Simulation summary

## trigonal CaSnIrO$_6$ (space group P$\bar{3}$1c)
r²SCAN results
n(O 2p) per atom summed over filled states: 4.9
mean energy of the filled oxygen 2p states measured from the valence band edge: -2.88 eV

## Mg2SiO4 (space group Fd-3m)
r²SCAN results
V/N: 9.3 Å^3/atom
measured: volume = 9.36 Å³/atom (diffraction)

## cubic Hf$_3$Bi (space group Pm$\bar{3}$n)
r²SCAN results
heat of formation: -0.05 eV/atom

## SrS2 (space group I4/mcm), at 4.5 GPa
PBEsol+D3(BJ) results
V/N: 21.0 Å^3/atom

## HgAu2F8 (space group P4/mcc)
r²SCAN results
n(Hg 5d) per atom summed over filled states: 9.9
mean energy of the filled mercury 5d states measured from the valence band edge: -3.80 eV
n(Au 5d) per atom summed over filled states: 8.6
mean energy of the filled gold 5d states measured from the valence band edge: -2.68 eV
n(F 2p) per atom summed over filled states: 5.6
mean energy of the filled fluorine 2p states measured from the valence band edge: -2.94 eV

## monoclinic NH$_4$BeF$_3$ (space group P2$_1$/c)
r2SCAN+rVV10 results
valence-band separation E$_{v1}$ − E$_{v2}$: 0.00 eV

## orthorhombic La$_4$RuIr(100) (space group Cmmm), 4.7 Å thick layer
PET-OMat-S (machine-learned potential) results
surface formation energy: 0.65 J/m^2

## orthorhombic ordered Ga$_{0.5}$Al$_{0.5}$Sb (space group Pmn2$_1$)
PET-OMat-S (machine-learned potential) results
V/N: 30.1 Å^3/atom

## Ir2NbScSb2 (space group Pmn21)
r²SCAN results
remark: signs depend on the cell's orientation
optical-phonon contribution to the Pockels tensor element r$_{33}$: 0.10 pm/V
optical-phonon contribution to the Pockels tensor element r$_{13}$: 1.08 pm/V
optical-phonon contribution to the Pockels tensor element r$_{51}$: 0.92 pm/V
optical-phonon contribution to the Pockels tensor element r$_{42}$: -0.73 pm/V
optical-phonon contribution to the Pockels tensor element r$_{23}$: -0.71 pm/V

## LiGaW2O8 (space group P2/c), holes
HSE06 with spin–orbit coupling results
maximum PF/τ at 300 K: 18 ×10¹⁰ W/(m K² s)
maximum PF/τ at 600 K: 21 ×10¹⁰ W/(m K² s)

## tetragonal YPt$_2$GaGe (space group P4/nmm)
r²SCAN results
lightness in the CIE L*a*b* color space: 73
CIELAB red-green coordinate a*: 4
colour coordinate b*: 9
colour coordinate C* (CIELAB): 9

## tetragonal Co$_2$Pt$_3$(105) (space group I4/mmm), Co$_2$Pt$_3$-terminated, with Co$_2$Pt$_3$ beneath
r²SCAN results
isotropic surface stress f (tensile positive): 2.7 N/m

## orthorhombic Sr$_2$MoO$_5$ (space group Pna2$_1$)
r²SCAN results
V/N: 13.8 Å^3/atom

## YCu2Si (space group Cmcm)
r²SCAN results
heat of formation: -0.49 eV/atom

## C12H30Cl2N2NiO6 (space group P-1)
r2SCAN+rVV10 results
depth of the other spin channel's band edge below the valence band maximum: 0.65 eV
spin splitting between the conduction band edges: 2.00 eV

## Co2Mn3Cr(PO4)6 (space group P1)
r2SCAN+U results
hole effective mass at 11° from the normal to the ac plane: 1.7 m_0
hole eff. mass (15° from [11$\bar{1}$]): 6.4 m_0
hole eff. mass (22° from [101]): 16 m_0